We ran r2SCAN on Li4ScTaN4 (#10) and found that its cell volume per atom is 9 Å3/atom. We ran r2SCAN on Nb4CuSi (#124) and found that its cell volume per atom is 16 Å3/atom. We ran r2SCAN on PbGeO3 (R-3) and found that its cell volume per atom is 17 Å3/atom. Experimentally, it has a volume of 17.08 Å³/atom (293 K, diffraction). We ran PBE on TbMn2Si2 (#139) and found that its cell volume per atom is 16 Å3/atom. We ran PBEsol on delafossite CuGaO2 (#166) (at 2.5 gigapascals) and found that its cell volume per atom is 11 Å3/atom. In the lab, CuGaO2 (R-3m) at ambient pressure shows a volume of 11.32 Å³/atom (diffraction). When CaLaRu4B4 (P4/mmm) is calculated with r2SCAN+rVV10, the cell volume per atom is 16 Å3/atom. When Ba2SrTi3O9 (Cmmm) (at 12 GPa) is calculated with PBE, the cell volume per atom is 12 Å3/atom. When monoclinic GeAs (#12) is calculated with optB86b-vdW, the cell volume per atom is 23 Å3/atom. We ran PBE on Ce2SbP (#166) and found that its cell volume per atom is 28 Å3/atom. When La2MnPdO6 (#148) is calculated with r2SCAN, the cell volume per atom is 12 Å3/atom. When Cs2SeF6 (#225) is calculated with r2SCAN, the cell volume per atom is 21 Å3/atom. When YGaN2 (#156) ((0001) biaxial strain, ε = -1%) is calculated with PBE, the cell volume per atom is 15 Å3/atom. When CaC2-type BaO2 (at 5 gigapascals) is calculated with PET-OMat-S+D3(BJ) (machine-learned potential), the cell volume per atom is 16 Å3/atom. Measurements on BaO2 (I4/mmm) at ambient pressure find a volume of 16.33 Å³/atom (diffraction). We ran LDA on marcasite FeS2 (#58) and found that its cell volume per atom is 13 Å3/atom. As measured, FeS2 (Pnnm) has a volume of 13.61 Å³/atom (diffraction). When HfTaCN (#123) is calculated with PBEsol, the cell volume per atom is 11 Å3/atom. We ran r2SCAN on Na2SiS3 (#36) and found that its cell volume per atom is 24 Å3/atom. We ran PBE on CaGa2As2 (R-3m) and found that its cell volume per atom is 24 Å3/atom. When zinc-blende CdSe (F-43m) is calculated with PBEsol, the cell volume per atom is 28 Å3/atom. In experiments on CdSe (P63mc), the volume is 28.05 Å³/atom (diffraction). We ran PBEsol on Ca7NiGe (P-6m2) and found that its cell volume per atom is 35 Å3/atom. We ran PBE on Nb and found that its cell volume per atom is 18 Å3/atom. Experiment gives it a volume of 18.07 Å³/atom (diffraction). We ran PBEsol on Ru3Al (#225) and found that its cell volume per atom is 14 Å3/atom. We ran r2SCAN on SrSnP (P4/nmm) and found that its cell volume per atom is 29 Å3/atom. We ran r2SCAN+rVV10 on CsAg3Se2 (#12) and found that its cell volume per atom is 26 Å3/atom. When KFeO2 (#33) is calculated with PBE, the cell volume per atom is 16 Å3/atom. When KFeO2 (Pbca) is measured, the volume is 15.55 Å³/atom (diffraction). When V2SiO4 (#51) is calculated with r2SCAN+U, the cell volume per atom is 11 Å3/atom. When FeMo2O4(SO4)2 (#2) is calculated with r2SCAN, the cell volume per atom is 15 Å3/atom. We ran r2SCAN on LiLa2N6 (#12) and found that its cell volume per atom is 15 Å3/atom. When ZnO (#216) (uniaxial [001] strain of -2%) is calculated with PET-MAD-S 1.6+D3(BJ) (machine-learned potential), the cell volume per atom is 12 Å3/atom. In the lab, unstrained ZnO (P63mc) shows a volume of 11.90 Å³/atom (293 K, diffraction). We ran r2SCAN on rock-salt RbI (Fm-3m) and found that its cell volume per atom is 51 Å3/atom. When it is measured, the volume is 49.21 Å³/atom (diffraction). When beta-KSiH3 (#62) is calculated with r2SCAN, the cell volume per atom is 16 Å3/atom. In experiments on it, the volume is 16.26 Å³/atom (diffraction). We ran r2SCAN+U on NaLaVO4 (#63) and found that its cell volume per atom is 13 Å3/atom. When KPS3 (#160) is calculated with r2SCAN+rVV10, the cell volume per atom is 28 Å3/atom.